Simulation summary

Task: estimate the HSE06 result for AlAs2B in R3m, #160 ((0001) in-plane biaxial strain of +1.6%, no out-of-plane cell relaxation).
Answer: theoretical electronic band gap 1.2 eV

Q: What does HSE06@PBE give for vacancy-ordered double perovskite Cl6PtRb2 in Fm-3m, #225?
A: The theoretical electronic band gap is 3.2 eV.

Task: estimate the PBEsol result for t-LaNbO4.
Answer: theoretical electronic band gap 4.1 eV
As measured, LaNbO4 (C2/c) has an optical gap of 4.35 eV (from a fit that allows for excitons, at an unstated temperature, by diffuse reflectance, on a powder).

Q: What does PBEsol0 give for ordered MgS0.5Te0.5 in P3m1, #156?
A: The theoretical electronic band gap is 2.9 eV.

Task: estimate the GW (G0W0 from PBE) result for antifluorite Na2O (uniaxial [001] strain of -1%).
Answer: theoretical electronic band gap 3.7 eV

Task: estimate the HSE06 result for Be2Se4Si in I-4, #82.
Answer: theoretical electronic band gap 2.9 eV

Q: What does r2SCAN give for Co3NiY2 in C2/c, #15?
A: The theoretical electronic band gap is 0.0 eV.

Task: estimate the HSE06 result for MgSn4Te5 in P3m1, #156.
Answer: theoretical electronic band gap 1.0 eV

Q: What does GW (G0W0 from PBE) give for niningerite (MgS) (uniaxial [001] strain of +1%)?
A: The theoretical electronic band gap is 4.2 eV.

Task: estimate the PBEsol result for MnHPO4·H2O in Ama2.
Answer: theoretical electronic band gap 2.4 eV

Q: What does HSE06 give for KPaO3 in Pm-3m?
A: The theoretical electronic band gap is 5.0 eV.

Q: What does r2SCAN+rVV10 give for Cl2Sn in P-3m1, #164?
A: The theoretical electronic band gap is 2.2 eV.
In experiments on Cl2Sn (Pnma), the band gap is 3.9 eV.

Task: estimate the AM05 result for Ti3W5 in R32, #155 (lattice fixed to that of W5Mo3).
Answer: theoretical electronic band gap 0.0 eV

Q: What does HSE06 give for I4Sn in P-43m, #215?
A: The theoretical electronic band gap is 1.4 eV.
In the lab, I4Sn (Pa-3) shows an optical gap of 2.6 eV (film, UV-vis absorption).

Task: estimate the PBEsol result for TiGeO4 in P-421m.
Answer: theoretical electronic band gap 1.4 eV

Task: estimate the r2SCAN result for ordered GaP0.75As0.25 in P-4m2, #115.
Answer: theoretical electronic band gap 1.7 eV
As measured, GaP0.75As0.25 (alloy, F-43m) has a band gap of 2.12 eV (300 K, indirect, single-crystal epitaxial film, optical measurement).

Q: What does PBE0@PBE give for tetragonal C2Sr (uniaxial [110] strain of +1%)?
A: The theoretical electronic band gap is 3.7 eV.

Q: What does r2SCAN+U give for Cr2O11Si4 in R3, #146?
A: The theoretical electronic band gap is 3.8 eV.

Q: What does HSE06 give for OsPSb in P21/c, #14?
A: The theoretical electronic band gap is 1.0 eV.

Q: What does HSE06 give for ordered Mg0.5Zn0.5F2 in P21/c, #14?
A: The theoretical electronic band gap is 7.2 eV.

Task: estimate the r2SCAN result for HLaO2 in P21/m, #11.
Answer: theoretical electronic band gap 4.4 eV

Q: What does HSE06 give for RbTlSeO3 in P-3?
A: The theoretical electronic band gap is 3.7 eV.

Task: estimate the HSE06@PBE result for rock-salt CsBr in Fm-3m.
Answer: theoretical electronic band gap 5.6 eV
As measured, CsBr (Pm-3m) has a band gap of 7.3 eV.

Task: estimate the HSE06 result for KLuTiO4 in P21/m.
Answer: theoretical electronic band gap 3.9 eV

Task: estimate the HSE06 result for B2H8KNa in P-4m2, #115.
Answer: theoretical electronic band gap 7.5 eV

Task: estimate the HSE03 result for GeHf2O8Zr in C222, #21.
Answer: theoretical electronic band gap 5.4 eV

Task: estimate the HSE06 result for Li3BiTe3 in R3c.
Answer: theoretical electronic band gap 2.0 eV

Task: estimate the PBE+D3(BJ) result for beta-Sn in I41/amd, #141 (ε_biax = +1.6% in the (001) plane).
Answer: theoretical electronic band gap 0.0 eV
In experiments on unstrained Sn (I41/amd), the band gap is 0 eV (a metal, no gap).

Task: estimate the r2SCAN+U+rVV10 result for F2OV in Cc, #9.
Answer: theoretical electronic band gap 1.9 eV

Task: estimate the vdW-DF2 result for MoO9W2 in Cmmm, #65 (uniaxial [010] strain of +1.5%).
Answer: theoretical electronic band gap 0.2 eV

Task: estimate the GW (G0W0 from PBE) result for hexagonal La2O2S.
Answer: theoretical electronic band gap 4.6 eV

Q: What does HSE06 give for ordered Rb0.5K0.5Cl in R-3m, #166?
A: The theoretical electronic band gap is 6.5 eV.